{"formula": "AgGaTe2", "sg": "I-42d", "xc": "DD-r²SCANH with spin-orbit coupling", "calculated bandgap energy [eV]": 1.04, "experiment": "band gap = 1.32 eV (chalcopyrite, direct)"}
{"formula": "iron zirconium iodide (FeZrI6)", "sg": "P-31m", "xc": "r²SCAN+U+rVV10", "calculated bandgap energy [eV]": 1.92}
{"formula": "C10H16Cl2N4O3", "sg": "P-1", "xc": "hybrid DFT (HSE06)", "calculated bandgap energy [eV]": 3.48}
{"formula": "CsUP2O8", "sg": "C2/m", "xc": "r²SCAN+U", "calculated bandgap energy [eV]": 2.66}
{"formula": "BeCN2", "sg": "I-4m2", "case": "pressurized to 2.5 GPa", "xc": "hybrid DFT (HSE06)", "calculated bandgap energy [eV]": 5.00}
{"formula": "Zr2NbIn intermetallic", "sg": "P4/mmm", "xc": "DFT (r2SCAN)", "calculated bandgap energy [eV]": 0.00}
{"formula": "Ni2CoFeZr2Hf2", "sg": "Amm2", "case": "1/1 superlattice", "xc": "r²SCAN+rVV10", "calculated bandgap energy [eV]": 0.00}
{"formula": "Cu4Si2TeSe5", "sg": "P1", "xc": "hybrid DFT (HSE06)", "calculated bandgap energy [eV]": 1.29}
{"formula": "Cd5OS4", "sg": "I-4m2", "xc": "r²SCAN+rVV10", "calculated bandgap energy [eV]": 1.15}
{"formula": "scandium hafnium zirconium nitride (Sc3HfZr4N8)", "sg": "R-3m", "xc": "DFT (r2SCAN)", "calculated bandgap energy [eV]": 0.00}
{"formula": "beta-calcium nitride", "xc": "hybrid DFT (HSE06)", "calculated bandgap energy [eV]": 1.72, "experiment": "Ca3N2 (α, anti-bixbyite, Ia-3): band gap = 1.55 eV"}
{"formula": "Na4CuPoO6", "sg": "C2/c", "xc": "DFT (r2SCAN)", "calculated bandgap energy [eV]": 1.02}
{"formula": "thallium holmium thulium sulfide (Tl4HoTm3S8)", "sg": "R-3m", "xc": "r²SCAN+rVV10", "remark": "4f levels left out", "calculated bandgap energy [eV]": 1.52}
{"formula": "Ca2ZnCdP2", "sg": "Cm", "case": "1 + 1 superlattice", "xc": "DFT (r2SCAN)", "calculated bandgap energy [eV]": 1.15}
{"formula": "scandium bismuth selenide (Sc3Bi2Se)", "sg": "C2/m", "xc": "hybrid DFT (HSE06)", "calculated bandgap energy [eV]": 0.00}
{"formula": "Sn3Pb3C4Ge2", "sg": "P3m1", "case": "at 1 GPa", "xc": "DFT (PBEsol)", "calculated bandgap energy [eV]": 0.00}
{"formula": "Ba2NbO9P2F", "sg": "P21", "xc": "hybrid DFT (HSE06)", "calculated bandgap energy [eV]": 4.83}
{"formula": "CoLa2Ba2Te2O12", "sg": "R-3", "xc": "hybrid DFT (HSE06)", "calculated bandgap energy [eV]": 4.01}
{"formula": "magnesium zinc oxide (MgZn2O3)", "sg": "Cmc21", "xc": "hybrid DFT (HSE06)", "calculated bandgap energy [eV]": 3.41, "experiment": "MgZn2O3 (alloy, P63mc): band gap = 3.99 eV (film, optical transmission)"}
{"formula": "C8H6Br2HgN4", "sg": "P21/c", "xc": "hybrid DFT (HSE06)", "calculated bandgap energy [eV]": 3.14}
{"formula": "sodium dysprosium fluoride (NaDyF4)", "sg": "P3", "xc": "hybrid DFT (HSE06)", "remark": "4f levels left out", "calculated bandgap energy [eV]": 9.72}
{"formula": "Cu6La2CaBa3O13", "sg": "Cm", "xc": "hybrid DFT (HSE06)", "calculated bandgap energy [eV]": 2.20}
{"formula": "Cu3AsS4", "sg": "P-43m", "xc": "hybrid DFT (HSE06)", "calculated bandgap energy [eV]": 0.13, "experiment": "Cu3AsS4 (Pmn21): band gap = 1.24 eV"}
{"formula": "Ru2YGeSi(100) slab", "sg": "I4mm", "case": "6.2 Å thin film", "xc": "DFT (r2SCAN)", "calculated bandgap energy [eV]": 0.00}